Computed values

As measured, HgTe (F-43m) has a density of 8.08 g/cm³ (single crystal, 298 K). DFT-PBEsol predicts that HgTe in I-4m2 has a density of 10.22 g/cm³.
As measured, ZnV2O6 (C2) has a volume of 11.07 Å³/atom (diffraction). DFT-PBEsol predicts that brannerite-type ZnV2O6 has a volume of 10.9 Å³/atom.
DFT-PBEsol predicts that TiWN in P4/nmm has a formation energy of -0.40 eV/atom.
DFT-PBEsol gives Ni2RuAl3 in P-3m1 a theoretical band gap of 0.00 eV.
PBEsol+DMFT at 600 K with a fixed double counting gives RbMg3Co2Tl6 in P6/mmm (double counting: fixed, kelvin: 600) a magnetic ions' share of the states at the poorer edge of the gap by DMFT, taken as 0 if there is no gap or a wide band sets it of 0.0 %.
r2SCAN+rVV10 gives Zn3ONBr in P3m1 a net magnetic moment of 0.00 μB/atom.
DFT-PBEsol predicts that cubic Laves phase SrIr2 has a volume of 18.6 Å³/atom.
In the lab, B (R-3m) shows a volume of 7.32 Å³/atom (diffraction). PET-OMAD-S (machine-learned potential) predicts that α-B in R-3m has a volume of 7.2 Å³/atom.